First-principles data

Ba2LaTaO6 [P21/c] by r²SCAN -> calculated bandgap 4.1 eV
TaWTe [P4/nmm] by r²SCAN+rVV10 -> calculated bandgap 0.0 eV
monoclinic AcRh(AsO$_4$)$_2$ [C2/m] by HSE -> calculated bandgap 3.4 eV
monoclinic CuMgGe$_2$O$_6$ [C2/c] by HSE -> calculated bandgap 3.7 eV
rhombohedral rubidium uranium neptunium sulfide (Rb$_3$UNp$_3$S$_8$) [R$\bar{3}$m] by HSE -> calculated bandgap 1.4 eV
rhombohedral tin sesquioxide [R$\bar{3}$] by HSE -> calculated bandgap 3.2 eV
orthorhombic Cs-Na-Tl-Bi compound Cs$_2$NaTlBi$_2$ [Ibam] by HSE -> calculated bandgap 0.5 eV
rhombohedral LaTlSTe [R3m] by optB88-vdW -> calculated bandgap 1.5 eV
trigonal hafnium tin sulfide (HfSnS$_4$) [P$\bar{3}$m1], 1/1 superlattice by HSE06+D3(BJ) -> calculated bandgap 1.9 eV
cubic La-Au-Bi compound La$_3$Au$_3$Bi$_4$ [I$\bar{4}$3d] by HSE -> calculated bandgap 0.8 eV
monoclinic cesium indium telluride (CsInTe$_2$) [C2/c], using the r2SCAN-rVV10 relaxed structure by G0W0 from r²SCAN, plus r²SCAN's shift by spin-orbit coupling -> calculated bandgap 2.6 eV [measured: CsInTe2 (I4/mcm): band gap = 2.16 eV]
tetragonal calcium manganese ruthenium arsenide (CaMnRuAs$_2$) [I$\bar{4}$m2] by HSE -> calculated bandgap 0.0 eV
tetragonal lanthanum gallium telluride (La$_5$GaTe$_4$) [I4/m] by r²SCAN+rVV10 -> calculated bandgap 0.0 eV
monoclinic MgBe$_2$SeS$_2$ [Cc], +2.4% strain along [001], no Poisson relaxation by r²SCAN -> calculated bandgap 3.5 eV
monoclinic Mg$_3$Se$_2$Te [Cm] by HSE -> calculated bandgap 2.5 eV
hexagonal silver aluminum oxide (AgAl$_{11}$O$_{17}$) [P6$_3$/mmc] by HSE -> calculated bandgap 5.1 eV
monoclinic palladium platinum boride (Pd$_2$Pt$_3$B$_2$) [C2/m] by r²SCAN -> calculated bandgap 0.0 eV
tetragonal Tl$_4$GeBi$_2$S [I$\bar{4}$2m] by HSE -> calculated bandgap 0.0 eV
orthorhombic BaSrNi$_2$Ru$_2$Ge$_4$ [C222], lattice parameters set to BaCaNi$_2$Ru$_2$Ge$_4$ values by optB88-vdW -> calculated bandgap 0.0 eV
KCeCdBr6 [P-31c] by HSE -> calculated bandgap 4.2 eV
CuPN2 [I-42d], -2.4% biaxial strain in the (110) plane by r²SCAN+D3(BJ) -> calculated bandgap 2.0 eV
hexagonal lanthanum rhodium indium germanide (La$_3$Rh$_2$In$_3$Ge) [P$\bar{6}$2m] by r²SCAN -> calculated bandgap 0.0 eV
orthorhombic ScSbS$_3$ [Pnma] by HSE06+D3 -> calculated bandgap 2.0 eV
orthorhombic calcium yttrium nickel sulfide (CaYNiS$_3$) [Cmcm] by HSE -> calculated bandgap 1.4 eV
orthorhombic scandium indium selenide (ScInSe$_3$) [Cmc2$_1$] by HSE06+D3 -> calculated bandgap 1.3 eV
orthorhombic SrGa$_2$Te$_2$Se$_2$ [Cccm] by HSEsol -> calculated bandgap 1.8 eV
monoclinic CaNiAs$_2$O$_7$ [P2$_1$/c] by r²SCAN+U -> calculated bandgap 3.6 eV
monoclinic Na$_3$Mg$_2$SbO$_6$ [C2/m] by HSE -> calculated bandgap 5.1 eV
CaCd2P2 [P-3m1] by HSE -> calculated bandgap 1.6 eV [measured: band gap = 1.58 eV (powder, photoluminescence)]
rhombohedral Ba$_2$Pd$_6$BAs [R$\bar{3}$m] by r²SCAN -> calculated bandgap 0.0 eV
orthorhombic barium indium titanium telluride (Ba$_2$InTiTe$_5$) [Cmc2$_1$] by r²SCAN+rVV10 -> calculated bandgap 0.8 eV
zincochromite (zinc chromite), geometry: r2SCAN+U by HSE -> calculated bandgap 4.6 eV